formula & space group & case & theory & remark & result & lab value \\
\hline
CrSn2F11 & Iba2, no. 45 & - & r2SCAN+U & - & calculated band-gap energy 2.62 eV & - \\
LiIBr2 & P63/mmc & - & PBEsol & - & elastic stiffness coefficient c44 -2.63 GPa & - \\
Nb2Si & I4/mcm, no. 140 & - & r²SCAN & - & superconducting energy gap 0.049 meV; London magnetic penetration depth 71 nm; coherence length in the superconducting state 1000 nm; Sommerfeld constant γ including the electron-phonon factor (1 + λ) 5.7 mJ/(K² mol of formula units); sum of the spin-up and spin-down DOS at the Fermi energy 0.58 per eV per atom; plasma frequency 3.3 eV & - \\
NaCu4(AsO4)3 & C2/c & - & r²SCAN & - & elastic constant C44 20.1 GPa; elastic constant C55 41.1 GPa; elastic constant C66 51.8 GPa; elastic constant C15 40.0 GPa; elastic constant C25 18.0 GPa; elastic constant C35 17.3 GPa & - \\
ZrTa2Nb3 & P4/mmm & - & TM & - & DOS near EF (about ±0.2 eV) 1.542 states/eV per atom & - \\
Ca3CoAl4O10 & Pca21, no. 29 & - & r2SCAN+U & - & atomic volume 12.8 Å³ per atom & - \\
V3AuN & Imma, no. 74 & - & r²SCAN & - & magnetization M 0.00 μB per atom & - \\
HfAgAuIn & F-43m, no. 216 & - & r²SCAN & - & real part of the dielectric constant at a wavelength of 633 nm 5.2; ε2 at 633 nm 22 & - \\
(100) ThRuSi3 surface & I4mm, no. 107 & 8.4 Å thick & PET-OMat-S (machine-learned potential) & - & specific surface energy 1.44 J m⁻² & - \\
CaNb15C8 & Cm, no. 8 & dilute Ca solute & r²SCAN & - & dopant heat of solution ΔH_sol 2.81 eV; dopant solution energy at the solubility limit 2.81 eV; impurity relaxation volume Ω_rel 6.2 Å3; solute-vacancy binding energy 0.93 eV & - \\
wolframite-type ScNbO4 & P2/c & Sc on Nb's site & r2SCAN with HSE06 band edges & further charges may be stable & (+3/+2) CTL above the VBM 0.68 eV; (+3/+2) CTL below the CBM 4.45 eV; (+2/-1) CTL above the VBM 1.04 eV; (+2/-1) CTL below the CBM 4.09 eV; (-1/-2) CTL above the VBM 1.41 eV; (-1/-2) CTL below the CBM 3.72 eV & - \\
hexagonal SrIn2P2(0001)/rhombohedral RbYS2(0001) junction, fit 2 & - & - & r2SCAN+rVV10 with HSE06 band edges & - & VBM of the film relative to the substrate 0.0365 eV; CBM of the film relative to the substrate -2.18 eV & - \\
Sb2S3 & R-3c & - & r²SCAN & - & atomic volume 28.1 Å³ per atom & Sb2S3 (Pnma): volume 24.41 Å³/atom (diffraction) \\
CrF4 & P21/c, no. 14 & - & r2SCAN+U+rVV10 & - & spin splitting between the valence band edges 1.65 eV; conduction band edge splitting ΔEc between spin channels 1.53 eV & - \\
Na3Li3Cr2F12 & Ia-3d & - & r2SCAN+U & - & magnetization M 0.30 μB per atom & - \\
Na3OsO4(OH)2 & P21/m, no. 11 & - & HSE06 & - & maximum absolute local magnetic moment on Os (atomic-sphere integration) 0.38 μB; maximum absolute local magnetic moment on O (atomic-sphere integration) 0.13 μB & - \\
CaCuF6 & R-3, no. 148 & neutral Cu vacancy, 32-atom supercell, elemental reference states & PBEsol & - & energy of formation 8.91 eV & - \\
Mg2Pt4Pd2B & I4/mmm, no. 139 & - & PET-OMAD-S (machine-learned potential) & - & formation energy per atom -0.66 eV/atom & - \\
Sc3Ru2Cu & Cmmm, no. 65 & - & r²SCAN & - & avg. Bader charge (Sc) 1.49 e; avg. Bader charge (Ru) -1.66 e; avg. Bader charge (Cu) -1.16 e & - \\
tetragonal GdVO4(110) covered by hexagonal Ti3AlC2(0001) & - & - & r2SCAN+rVV10 with HSE06 band edges & this method failed a lab check: a barrier's change between two metals on one substrate; 4f levels left out & n-SBH 0.55 eV; p-SBH 3.91 eV & - \\
amorphous Fe62P20Co18 & - & - & r²SCAN & a learned potential made the glass & material density 7.355 g/cc; average atomic coordination 12.19; mean bond distance 2.541 Å; formation energy per atom -0.122 eV/atom & - \\
LuSc(BO3)2 & R-3 & - & DD-r2SCANH with spin-orbit coupling & - & smallest vertical gap relative to the band gap Eg, both from DD-r2SCANH 0.00 eV & - \\
InS & Pnnm, no. 58 & - & r²SCAN & - & atomic volume 24.9 Å³ per atom & volume 23.29 Å³/atom (diffraction) \\
Sr4IrAu & P4/mmm, no. 123 & - & PBEsol & - & bulk modulus 36 GPa & - \\